DFT results

Formula	Space group	System	Functional	Remark	Result	measured
CaCuAu₃	I4mm	-	HSE06	-	calculated VBM–CBM gap 0.0 eV	-
alpha-Al₂O₃	-	F_O–Va_O	r2SCAN	-	binding energy of the complex for (F_O–Va_O)⁺³ formed from F_O⁺¹ + Va_O⁺² (positive means attraction) -0.72 eV; binding energy of the complex for (F_O–Va_O)⁺² formed from F_O⁺¹ + Va_O⁺¹ (positive means attraction) -0.40 eV; binding energy of the complex for (F_O–Va_O)⁺¹ formed from F_O⁺¹ + Va_O⁰ (positive means attraction) 0.06 eV; binding energy of the complex for (F_O–Va_O)⁰ formed from F_O⁺¹ + Va_O⁻¹ (positive means attraction) 1.26 eV; binding energy of the complex for (F_O–Va_O)⁻¹ formed from F_O⁻¹ + Va_O⁰ (positive means attraction) 1.30 eV	-
rocksalt CaO	-	-3% (111) biaxial strain, out-of-plane dimension fixed	HSE06+BSE	-	refractive index n at 589 nm with electron-hole interaction 2.061	unstrained CaO (Fm-3m): refractive index 1.83 (at 589.3 nm, 293 K)
Na₂Ru(NO)(NO₂)₄(OH)·2H₂O	C2/m	-	r2SCAN	-	number of 4d electrons per ruthenium atom in filled states 6.3; normalized first moment of the occupied Ru 4d projected density of states about the VBM -2.54 eV; number of 2p electrons per nitrogen atom in filled states 2.6; normalized first moment of the occupied N 2p projected density of states about the VBM -7.25 eV; number of 1s electrons per hydrogen atom in filled states 0.3; normalized first moment of the occupied H 1s projected density of states about the VBM -6.84 eV	-
Li₂AcAlO₄	I4̄2m	-	r2SCAN	-	O quadrupolar coupling constant CQ (absolute value) 0.576 MHz; highest NQR transition frequency for O 0.157 MHz	-
TiRh₃In₂	P4/mmm	-	PBEsol	-	wavenumber of the lowest-lying optical phonon at the Brillouin zone centre (negative if imaginary) 79.81 cm⁻¹; 300 K lattice-scattering resistivity in the basal plane 34.46 micro-ohm cm; c-axis resistivity due to electron-phonon scattering at 300 K 14.71 micro-ohm cm; electron-phonon coupling constant λ 0.260; electron mean free path at 300 K 8.797 nm	-
Ba₂O(100) surface	P4/nmm	7.6 Å thick layer	HSE06	doubtful: it includes the strain energy of another functional's geometry	γ_surf 0.3 J m⁻²	-
Rb2TeO4	I4/mmm	-	r²SCAN+D3(BJ)	-	formation energy from the elements -1.6 eV atom⁻¹	-
CaCu(AsO4)(OH)	P212121	at 600 K	r2SCAN	-	lattice thermal conductivity κL 1.8 W/m-K; lattice thermal conductivity κ_pure of isotopically pure material 1.8 W/m-K; lattice contribution to the thermal conductivity with 100 nm grains 1.6 W/m-K; lattice component of thermal diffusivity 0.54 mm²/s; isochoric heat capacity Cv 3.25 MJ/(m³ K); specific-heat-weighted anharmonic phonon linewidth in percent of frequency 6.9	-
Ba2MgReO6	Fm-3m	-	PET-OMat-S (machine-learned potential)	-	cell volume per atom 14 Å3/atom	volume 13.21 Å³/atom (diffraction)
Ba2CaFeO6	Fm-3m	(110) surface, 8.7 Å film	MACE-MPA-0 (machine-learned potential)	-	γ_surf 1.2 J m⁻²	-
CePu₂I₆	C2/m	-	r²SCAN+rVV10	One compound that might be among its lowest competing phases, CePu3I8 (from Alexandria, space group C2/m, with 12 atoms in its primitive cell), went uncalculated, so the energy above the hull may be too low	ΔE_hull 37 meV/atom	-